crystal & space group & system & method & remark & result & measured \\
\hline
ordered W$_{0.25}$Mo$_{0.75}$ & P2/m, no. 10 & - & TASK & - & density of states within about 0.4 eV of the Fermi level 0.544 states/eV per atom & - \\
Ca$_{2}$RhPt$_{3}$Sn$_{4}$ & P-4m2, no. 115 & $\mathrm{Rh_{Pt}}^{×}$ (4-fold site), 30-atom simulation cell, with respect to the elemental phases & r²SCAN+SOC & doubtful: it includes the strain energy of another functional's geometry & formation energy 0.02 eV & - \\
TaCr2 & P63/mmc & - & DFT (r2SCAN) & - & reflectance (450 nm) 64 %; reflectance (550 nm) 62 %; reflectance (633 nm) 61 %; reflectance (650 nm) 61 % & - \\
NbVFe & Amm2, no. 38 & - & DFT (r2SCAN) & - & log moment slope with log volume 1.97; hydrostatic bulk modulus 177 GPa & - \\
vanadium ditelluride & P-3m1, no. 164 & [1-100], [0001] shear strain component = +1.2% & HSE06+D3(BJ) & - & lowest optical phonon at the zone centre (negative if imaginary) 105.3 cm⁻¹ & - \\
Cu15BeB16PSe31 & P1 & - & DFT-PBEsol & - & volume 16.4 Å³ per atom & - \\
C$_{6}$H$_{4}$ClN$_{3}$ & P-1, no. 2 & - & DFT (LDA) & doubtful: it includes the strain energy of another functional's geometry & formation energy -0.10 eV per atom & - \\
wurtzite ZnO & P63mc & - & r²SCANh & without LO-TO splitting & highest zone-center phonon 556 cm⁻¹ & highest zone-centre phonon 551.7 cm⁻¹ (single crystal, 10 K, inelastic neutron scattering) \\
CePt$_{3}$ & Pm-3m, no. 221 & - & DFT (r2SCAN) & - & theoretical band gap with spin-orbit coupling 0.00 eV & - \\
RhCuGe & P4/nmm, no. 129 & - & DFT (r2SCAN) & - & absorption of a small sphere in water (400 to 700 nm) 14 μm²/μm³; absorption of a small sphere in water (700 to 1350 nm) 3.9 μm²/μm³ & - \\
Ta$_{4}$NiAl & P4/mcc, no. 124 & - & DFT (r2SCAN) & - & shear modulus 117 GPa; Young's modulus 296 GPa; Poisson ratio 0.26; density 13.7 g/cm³; hydrostatic bulk modulus 204 GPa; universal anisotropy index 0.10 & - \\
VO(PO4) & P4/n & interstitial H, in the growth that favours it most & r²SCAN+rVV10 with HSE06 band edges & further charges may be stable & formation energy with Fermi level at valence band top (charge +1) -1.87 eV; formation energy with Fermi level at valence band top (charge 0) 0.26 eV & - \\
Ba$_{2}$LaSbO$_{6}$ & C2/m, no. 12 & - & DFT (r2SCAN) & - & distance to the next valence band 0.03 eV & - \\
Ir3Pt2Ag & Cm & - & SevenNet-0 (machine-learned potential) & - & lowest optical phonon at the zone centre (negative if imaginary) 52.89 cm⁻¹ & - \\
Ba4BiAsO & I4mm & - & r²SCAN+rVV10 & without LO-TO splitting & highest zone-center phonon 268 cm⁻¹ & - \\
MgPd2In4 & R-3m & - & DFT (r2SCAN) & - & mean Bader charge (Mg) 1.46 e; mean Bader charge (Pd) -1.15 e; mean Bader charge (In) 0.21 e & - \\